Calculated properties

According to r2SCAN+rVV10, TlCsGeTe₃ (No. 2) has a volume of 38.8 Å³ per atom. According to r2SCAN+D4, BaHBrCl (No. 6) (-1% biaxial strain parallel to (001)) has a volume of 26.6 Å³ per atom. At the r2SCAN level, Rh₂Sr₃ (No. 148) shows a volume of 29.4 Å³ per atom. According to r2SCAN+rVV10, C₂₂H₁₂S₄ (No. 15) has a volume of 11.2 Å³ per atom. Measurements on it find a volume of 11.47 Å³/atom (173 K, diffraction). At the PBEsol level, GaY₄PS₂ (No. 10) shows a volume of 21.8 Å³ per atom. According to r2SCAN, Co₁₁Th₃B₄ (No. 191) has a volume of 12.2 Å³ per atom. At the LDA level, Al₃GaN₄ (No. 156) shows a volume of 10.5 Å³ per atom. According to r2SCAN+rVV10, In4Ge(PF6)4Cl2 (C2) has a volume of 16.8 Å³ per atom. According to optB88-vdW, hexagonal BaBr₂ has a volume of 34.8 Å³ per atom. In experiments on BaBr2 (Pnma), the volume is 33.90 Å³/atom (diffraction). According to r2SCAN, SnHfO₄ (No. 65) (at 2.5 GPa) has a volume of 12.2 Å³ per atom. According to HSE06, chalcopyrite CdSiAs₂ (No. 122) has a volume of 23.9 Å³ per atom. According to r2SCAN+rVV10, TlCs₅Br₆ (No. 12) has a volume of 45.0 Å³ per atom. At the PBEsol level, B2 MnNi (No. 221) shows a volume of 11.8 Å³ per atom. Experiment gives it a volume of 13.23 Å³/atom (diffraction). At the r2SCAN+SOC level, SrAu3Al2 (P6/mmm) shows a volume of 20.2 Å³ per atom. According to r2SCAN, WMnMg₂N₄ (No. 156) has a volume of 9.4 Å³ per atom. At the r2SCAN level, Nb2CuZn5 (P4/mmm) shows a volume of 14.7 Å³ per atom. At the r2SCAN level, CaAu2Zn6 (P4/mmm) shows a volume of 17.3 Å³ per atom. According to HSEsol, LuNi (Pnma) has a volume of 18.2 Å³ per atom. According to r2SCAN+D4, CsCl-type AlSc has a volume of 18.9 Å³ per atom. At the PET-OMat-S (machine-learned potential) level, In₅P₃S₃ (No. 25) shows a volume of 27.6 Å³ per atom. At the PBEsol level, Zr2Ge (I4/mcm) shows a volume of 19.4 Å³ per atom. At the r2SCAN level, NiCuCa₂Ge₂ (No. 115) shows a volume of 19.4 Å³ per atom. According to r2SCAN, ZnSiN₂ (No. 156) has a volume of 10.5 Å³ per atom. According to r2SCAN, AlAuAg (No. 63) has a volume of 16.6 Å³ per atom.